Y4Rh9Ge5 [R-3m, no. 166] / DFT-r2SCAN / net magnetization 0.00 μ_B/atom
Au2AgSn [P-6m2] / vdW-DF-cx / cell volume per atom 21.3 Å3/atom
Na3GaP2 [Ibam] / DFT-r2SCAN / theoretical density 2.46 g/cm³ / decomposition energy (negative if stable) -2 meV/atom / E_coh per atom 2.68 eV/atom
LiTi2N3 [Immm, no. 71] / r2SCAN, of the electrons alone, at long wavelengths / index of refraction (n) 3.637 / Δn 0.511
Zn4AlP [F-43m] / DFT-HSE06 / calculated electronic band gap 2.74 eV
Ba2MnTiO6 [Fm-3m] / r2SCAN+U / theoretical density 6.38 g/cm³
cubic RbClO4 / DFT-r2SCAN / cell volume per atom 18.4 Å3/atom [experiment: volume = 18.65 Å³/atom (diffraction)]
Cs3FeS3 [P6_3/m, no. 176] / DFT-r2SCAN / calculated electronic band gap 0.90 eV
KNb3O6(SeO3)2 [R-3m] / HSE06+D3 / calculated minimum direct energy gap 4.57 eV / theoretical density 4.28 g/cm³ / decomposition energy (negative if stable) 42 meV/atom
SrN2 [I4/mmm, no. 139] / DFT-r2SCAN / theoretical density 4.15 g/cm³ / decomposition energy (negative if stable) -185 meV/atom / E_coh per atom 4.44 eV/atom / N(E_F) 0.04 per eV per atom
Ba6CdSn3Nb2O18 [I4/m, no. 87] / an optimally tuned hybrid (PBE-based, with a spin-orbit correction) / calculated energy difference ΔE_g between the smallest direct and fundamental band gaps using the optimally tuned (OT) hybrid 0.00 eV
Sc3InB [Pm-3m, no. 221], on the lattice of Sc3InN / DFT (LDA) / near-Fermi-level density of states (DOS, window half-width ≈ 0.2 eV) 0.941 states/eV per atom
Cs2AgYCl6 [Fm-3m, no. 225] / DFT-PBEsol / elastic stiffness c11 44.99 GPa / elastic stiffness c12 19.80 GPa
ZnTe [F-43m, no. 216] / PBE+U / cell volume per atom 29.2 Å3/atom [experiment: volume = 28.22 Å³/atom (diffraction)]
LuBi2O4I [P4/mmm, no. 123] / r2SCAN, with polar phonons by Feynman's polaron / effective mass of the large electron polaron 0.287 mₑ
EuAc3O4Se2 [P3m1, no. 156] / the Hubbard-I limit (on PBEsol, with multiplets scaled to measurement) / Hubbard-I lanthanide valency 3 / E_CT (VB → 4f) 2.1 eV
B2 WMo [Pm-3m, no. 221] / DFT-PBEsol / VRH Poisson's ratio 0.297 / v_L (polycrystal) 5.743 km s⁻¹ / isotropic aggregate V_S 3.087 km s⁻¹ / Θ_D (elastic) 411.7 K
TiVC2 [P4/mmm] / DFT-PBEsol / B_0 296 GPa
WC-type NbN [P-6m2] / PET-OMAD-S (machine-learned potential) / cell volume per atom 10.7 Å3/atom [experiment: volume = 10.44 Å³/atom (diffraction)]
TlOCl [R-3m, no. 166] / r2SCAN+rVV10 / calculated minimum direct energy gap 1.27 eV
CrWO4 [I4_1md, no. 109] / r2SCAN+U / theoretical density 7.76 g/cm³
Nb4N5 [I4/m, no. 87] / DFT-r2SCAN / cell volume per atom 11.2 Å3/atom [experiment: volume = 11.28 Å³/atom (diffraction)]
Tl2HgTiTe4 [I-42m, no. 121] / r2SCAN+rVV10 / modulus of rigidity 13.6 GPa / elastic modulus 35 GPa
CePtAl4 [Cmcm, no. 63] / DFT-r2SCAN / max. atomic moment 0.87 Bohr magnetons / saturation magnetization 0.00 T / magnitude of the spin polarization at the Fermi level 0.0 % / magnetic energy difference ΔE = E_other − E_FM (lowest-energy other order) -39 meV per magnetic atom